A15 Nb3Sn (space group Pm-3n), -3% biaxial strain in the (110) plane / PET-OMat-S (machine-learned potential) / volume: 18.4 Å³ per atom [lab value: unstrained Nb3Sn (Pm-3n): volume 18.42 Å³/atom (diffraction)]
BaAu5Sn2 (space group Immm, No. 71) / DFT (r2SCAN) / volume: 23.5 Å³ per atom
ThPb3 (space group Pm-3m, No. 221) / DFT (r2SCAN) / volume: 29.3 Å³ per atom [lab value: volume 28.68 Å³/atom (diffraction)]
BaCaPt (space group P4/nmm, No. 129) / r2SCAN+rVV10 / volume: 30.6 Å³ per atom
LaZr2Pd9 (space group P4/mmm, No. 123) / DFT (r2SCAN) / volume: 16.8 Å³ per atom
CaAlNi4 (space group F-43m, No. 216) / DFT (PBEsol) / volume: 13.2 Å³ per atom
C5F2BrI2N (space group P21/c, No. 14) / r2SCAN+D3(BJ) / volume: 20.1 Å³ per atom
TaTi3C2 (space group P-3m1) / GAM / volume: 13.1 Å³ per atom
SrRhGa5 (space group P4/mmm, No. 123) / DFT (r2SCAN) / volume: 19.5 Å³ per atom
ordered Mg0.5Hg0.25Zn0.25Te (space group I-4, No. 82) / r2SCAN+rVV10 / volume: 32.3 Å³ per atom
GeSbSe (space group P-3m1) / r2SCAN+rVV10 / volume: 27.9 Å³ per atom
KAg2Cd2F7 (space group Imm2, No. 44) / DFT (r2SCAN) / volume: 16.9 Å³ per atom
Mg0.5Ni0.5Ta2O6 (space group P42/mnm, No. 136), random mixed crystal / r2SCAN+U / volume: 11.4 Å³ per atom
CoTiW2S6 (space group Cmcm, No. 63) / r2SCAN+rVV10 / volume: 16.3 Å³ per atom
ZrSi4C5 (space group I-4, No. 82) / PET-OMAD-S (machine-learned potential) / volume: 11.4 Å³ per atom
FeWO4 (space group Cmmm, No. 65) / r2SCAN+U / volume: 10.9 Å³ per atom [lab value: FeWO4 (P2/c): volume 11.26 Å³/atom (diffraction)]
K2AmCl6 (space group P21/c, No. 14) / r2SCAN+rVV10 / volume: 29.4 Å³ per atom
Hf4Be4AlGe3 (space group P-6m2, No. 187) / DFT (PBEsol) / volume: 14.6 Å³ per atom
ordered In0.25Ga0.25Al0.5N (space group P-42m, No. 111) / DFT (r2SCAN) / volume: 11.8 Å³ per atom
NaVS2F2 (space group P21/m) / DFT (r2SCAN) / volume: 17.0 Å³ per atom
ordered W0.75Mo0.25S0.5Se1.5 (space group P3m1, No. 156), under biaxial strain of +1.5% in the (0001) plane / PET-OMat-S+D3(BJ) (machine-learned potential) / volume: 19.7 Å³ per atom
ZrAuGa2 (space group P4/mmm) / optB88-vdW / volume: 18.0 Å³ per atom
SrYRh2 (space group P4/mmm, No. 123) / DFT (r2SCAN) / volume: 21.5 Å³ per atom
Li3Y3MnS8 (space group R-3m, No. 166) / DFT (r2SCAN) / volume: 20.7 Å³ per atom